InF in Pbcm, F_i by the study of a defect in HSE06 (in r2SCAN+rVV10's lattice) → donor level below the CBM (HSE06) 0.57 eV, HSE06 acceptor ionisation energy of the defect, measured from the top of the valence band 0.33 eV, HSE06 ionization energy of the deepest defect level, measured from the nearer band edge 0.33 eV
huntite-type YCr3(BO3)4 by r2SCAN+U → site-resolved magnetic moment (Cr) 2.44 μ_B
Rb5TlSe4 in Pmmn, (120) slab by r2SCAN+rVV10 → surface energy per unit area 0.31 J/m^2
3C-SiC in F-43m, B on C's site next to B on Si's site by DFT-HSE06 → ε(+1/0) − Ev 0.04 eV, Ec − ε(+1/0) 2.19 eV, ε(0/-1) − Ev 1.52 eV, Ec − ε(0/-1) 0.71 eV, ε(-1/-2) − Ev 1.84 eV, Ec − ε(-1/-2) 0.39 eV
Os(0001) contact to monolayer InSe by r2SCAN+rVV10 with HSE06 band edges (remark: the sheet didn't stay whole; this method failed a lab check: a barrier's change between two contacts, against spectra) → n-type barrier height 0.954 eV, p-type barrier height 1.458 eV
pure-silica chabazite (SiO2) in R-3m by DFT-r2SCAN → cell volume per atom 22.0 Å³/atom [experimental value: SiO2 (P3221): volume 12.58 Å³/atom (298 K, diffraction)]
GdNiGa3Ge in I4mm, (001) slab by DFT-r2SCAN → ΔE_ads of undissociated N2 at the r²SCAN level -0.33 eV
ordered Sn0.5Ge2.5C in Cmm2, P = 6 GPa by GFN1-xTB (tight binding) (remark: doubtful: it relaxed to a cell whose proportions differ from the given one's by over 8%) → softest optical mode frequency at q = 0 (negative if unstable) 44.26 cm⁻¹